First-principles data

With r²SCAN, we obtain for CuPdTi2 [Pmmm] an energy above the convex hull of 65 meV/atom, a cohesive energy E_c of 4.65 eV atom⁻¹, a total density of states (TDOS) at E_F of 0.70 per eV per atom, a Sommerfeld constant without mass enhancement of 6.60 mJ/(mol K²) and a mass density of 7.46 g/cm^3.

Calculations on RhNi3Ge2 [Pmc21] with r²SCAN yield an energy above the convex hull of 4 meV/atom, a cohesive energy E_c of 4.87 eV atom⁻¹, a total density of states (TDOS) at E_F of 0.31 per eV per atom, a Sommerfeld constant without mass enhancement of 4.38 mJ/(mol K²) and a mass density of 9.51 g/cm^3.

With r²SCAN, we obtain for NiLaGeSi [Cmcm] an energy above the convex hull of 0.0 meV/atom, a cohesive energy E_c of 5.14 eV atom⁻¹, a total density of states (TDOS) at E_F of 0.40 per eV per atom, a Sommerfeld constant without mass enhancement of 3.76 mJ/(mol K²) and a mass density of 6.67 g/cm^3.

Calculations on GaWFe2 [Fm-3m] with r²SCAN yield an energy above the convex hull of 121 meV/atom, a cohesive energy E_c of 5.01 eV atom⁻¹, a total density of states (TDOS) at E_F of 0.40 per eV per atom, a Sommerfeld constant without mass enhancement of 3.76 mJ/(mol K²), a mass density of 11.79 g/cm^3 and a heat of formation with spin-orbit effects included of 0.038 eV atom⁻¹.

With r²SCAN, we obtain for RuCo3La8 [Cm] an energy above the convex hull of 145 meV/atom, a cohesive energy E_c of 4.32 eV atom⁻¹, a total density of states (TDOS) at E_F of 0.78 per eV per atom, a Sommerfeld constant without mass enhancement of 22.1 mJ/(mol K²) and a mass density of 5.84 g/cm^3.

Calculations on IrRuRh2Se8 [P2/m] with r²SCAN yield an energy above the convex hull of 71 meV/atom, a cohesive energy E_c of 4.13 eV atom⁻¹, a total density of states (TDOS) at E_F of 0.69 per eV per atom, a Sommerfeld constant without mass enhancement of 19.3 mJ/(mol K²), a mass density of 8.18 g/cm^3 and a heat of formation with spin-orbit effects included of -0.420 eV atom⁻¹.

With r²SCAN, we obtain for Ga3ZnZr3 [C2/m] an energy above the convex hull of 12 meV/atom, a cohesive energy E_c of 4.51 eV atom⁻¹, a total density of states (TDOS) at E_F of 0.44 per eV per atom, a Sommerfeld constant without mass enhancement of 7.35 mJ/(mol K²) and a mass density of 7.10 g/cm^3.

Calculations on CuIn [Cmcm] with r²SCAN yield an energy above the convex hull of 80 meV/atom, a cohesive energy E_c of 3.13 eV atom⁻¹, a total density of states (TDOS) at E_F of 0.31 per eV per atom, a Sommerfeld constant without mass enhancement of 1.46 mJ/(mol K²) and a mass density of 8.49 g/cm^3.

Calculations on SnNi4La2Sb3 [P-4m2] with r²SCAN yield an energy above the convex hull of 6 meV/atom, a cohesive energy E_c of 4.46 eV atom⁻¹, a total density of states (TDOS) at E_F of 0.53 per eV per atom, a Sommerfeld constant without mass enhancement of 12.4 mJ/(mol K²), a mass density of 8.22 g/cm^3 and a heat of formation with spin-orbit effects included of -0.724 eV atom⁻¹.

Calculations on PdYAs [P63/mmc] with r²SCAN yield an energy above the convex hull of 21 meV/atom, a cohesive energy E_c of 4.98 eV atom⁻¹, a total density of states (TDOS) at E_F of 0.26 per eV per atom, a Sommerfeld constant without mass enhancement of 1.83 mJ/(mol K²) and a mass density of 7.46 g/cm^3.

Calculations on IrRhV2 [Amm2] with r²SCAN yield an energy above the convex hull of 0.0 meV/atom, a cohesive energy E_c of 6.01 eV atom⁻¹, a total density of states (TDOS) at E_F of 0.39 per eV per atom, a Sommerfeld constant without mass enhancement of 3.72 mJ/(mol K²), a mass density of 12.2 g/cm^3 and a heat of formation with spin-orbit effects included of -0.531 eV atom⁻¹.

Calculations on Co2YB2 [P-1] with r²SCAN yield an energy above the convex hull of 45 meV/atom, a cohesive energy E_c of 5.67 eV atom⁻¹, a total density of states (TDOS) at E_F of 0.40 per eV per atom, a Sommerfeld constant without mass enhancement of 4.75 mJ/(mol K²) and a mass density of 6.39 g/cm^3.

With r²SCAN, we obtain for Pt2Rh5Ru [I4/mmm] an energy above the convex hull of 8 meV/atom, a cohesive energy E_c of 5.63 eV atom⁻¹, a total density of states (TDOS) at E_F of 1.10 per eV per atom, a Sommerfeld constant without mass enhancement of 20.64 mJ/(mol K²), a mass density of 14.83 g/cm^3 and a heat of formation with spin-orbit effects included of -0.024 eV atom⁻¹.

Calculations on BiGaSc2 [Cmcm] with r²SCAN yield an energy above the convex hull of 56 meV/atom, a cohesive energy E_c of 4.01 eV atom⁻¹, a total density of states (TDOS) at E_F of 0.45 per eV per atom, a Sommerfeld constant without mass enhancement of 4.24 mJ/(mol K²), a mass density of 6.48 g/cm^3 and a heat of formation with spin-orbit effects included of -0.702 eV atom⁻¹.

With r²SCAN, we obtain for Sn3Co2Zr3 [Cmcm] an energy above the convex hull of 94 meV/atom, a cohesive energy E_c of 4.94 eV atom⁻¹, a total density of states (TDOS) at E_F of 0.77 per eV per atom, a Sommerfeld constant without mass enhancement of 14.48 mJ/(mol K²), a mass density of 8.03 g/cm^3 and a heat of formation with spin-orbit effects included of -0.403 eV atom⁻¹.

With r²SCAN, we obtain for U3AgLi4S8 [R-3m] an energy above the convex hull of 49 meV/atom, a cohesive energy E_c of 4.64 eV atom⁻¹, a total density of states (TDOS) at E_F of 0.24 per eV per atom, a Sommerfeld constant without mass enhancement of 9.1 mJ/(mol K²), a mass density of 5.56 g/cm^3 and a heat of formation with spin-orbit effects included of -1.560 eV atom⁻¹.

With r²SCAN, we obtain for C15 Pt2Nd (remark: 4f levels left out) an energy above the convex hull of 0.0 meV/atom, a total density of states (TDOS) at E_F of 0.28 per eV per atom, a Sommerfeld constant without mass enhancement of 1.95 mJ/(mol K²), a mass density of 15.21 g/cm^3 and a heat of formation with spin-orbit effects included of -1.110 eV atom⁻¹. In experiments on Pt2Nd (Fd-3m), the formation enthalpy is -293.8 kJ/mol (powder, direct synthesis calorimetry).

With r²SCAN, we obtain for CuZnAl [Imm2] an energy above the convex hull of 93 meV/atom, a cohesive energy E_c of 3.06 eV atom⁻¹, a total density of states (TDOS) at E_F of 0.20 per eV per atom, a Sommerfeld constant without mass enhancement of 1.44 mJ/(mol K²) and a mass density of 6.39 g/cm^3.

With r²SCAN, we obtain for Ir5Rh3 [P4/mmm] an energy above the convex hull of 12 meV/atom, a cohesive energy E_c of 6.51 eV atom⁻¹, a total density of states (TDOS) at E_F of 0.99 per eV per atom, a Sommerfeld constant without mass enhancement of 18.72 mJ/(mol K²), a mass density of 18.79 g/cm^3 and a heat of formation with spin-orbit effects included of -0.026 eV atom⁻¹.

With r²SCAN+U, we obtain for Zr2Ce5O12 [C2/m] an energy above the convex hull of 37 meV/atom, a total density of states (TDOS) at E_F of 0.84 per eV per atom, a Sommerfeld constant without mass enhancement of 37.6 mJ/(mol K²) and a mass density of 6.15 g/cm^3.

With r²SCAN, we obtain for ZnCoMo [I4mm] an energy above the convex hull of 90 meV/atom, a cohesive energy E_c of 3.89 eV atom⁻¹, a total density of states (TDOS) at E_F of 0.38 per eV per atom, a Sommerfeld constant without mass enhancement of 2.70 mJ/(mol K²) and a mass density of 9.20 g/cm^3.

Calculations on Al2MgSr [Cmcm] with r²SCAN yield an energy above the convex hull of 74 meV/atom, a cohesive energy E_c of 2.83 eV atom⁻¹, a total density of states (TDOS) at E_F of 0.39 per eV per atom, a Sommerfeld constant without mass enhancement of 3.68 mJ/(mol K²) and a mass density of 2.75 g/cm^3.

With r²SCAN, we obtain for Zn4Ag3Mg2 [C2/m] an energy above the convex hull of 56 meV/atom, a cohesive energy E_c of 2.07 eV atom⁻¹, a total density of states (TDOS) at E_F of 0.26 per eV per atom, a Sommerfeld constant without mass enhancement of 5.40 mJ/(mol K²) and a mass density of 7.25 g/cm^3.

Calculations on C15 Ru2La [Fd-3m] with r²SCAN yield an energy above the convex hull of 62 meV/atom, a cohesive energy E_c of 5.61 eV atom⁻¹, a total density of states (TDOS) at E_F of 1.08 per eV per atom, a Sommerfeld constant without mass enhancement of 7.65 mJ/(mol K²) and a mass density of 9.96 g/cm^3. Experiment gives Ru2La (Fd-3m) a Sommerfeld coefficient of 51 mJ/(mol K²) (polycrystal).